Simulation summary

Compound & Space group & System & Method & Mean atomic volume [A^3/atom] & experiment \\
\hline
CsCrP2S7 & C2 & - & PBEsol & 25.1 & volume = 24.93 Å³/atom (290 K, diffraction) \\
Sc2IrGe3 & Cm & - & r²SCAN & 17.7 & - \\
TiSn2O4 & P42/mbc & - & HSE06 & 15.4 & - \\
Fe3Ge & Pm-3m & under uniaxial strain of -1% in the [001] direction & MACE-MPA-0 (machine-learned potential) & 12.2 & unstrained Fe3Ge (P63/mmc): volume = 12.21 Å³/atom (diffraction) \\
Pd2Cu2Sn & C2/m & +1% (001) biaxial strain & PET-OMat-S (machine-learned potential) & 15.2 & - \\
Ba2MnIr3O12 & R-3m & - & r²SCAN & 13.5 & - \\
BaSrTiO4 & I4mm & - & r²SCAN & 14.5 & - \\
MgY3N & Pm-3m & +1.5% biaxial strain in the (001) plane & HSE06 & 23.6 & - \\
Zr2Ga & I4/mmm & - & optB86b-vdW & 19.7 & Zr2Ga (I4/mcm): volume = 20.39 Å³/atom (diffraction) \\
LaRhAs2 & R-3m & - & r²SCAN & 20.6 & - \\
Zn2GaPN4 & I-4 & +3% (001) biaxial strain & HSE06 & 10.9 & - \\
γ-TiAl & P4/mmm & - & r²SCAN & 16.1 & - \\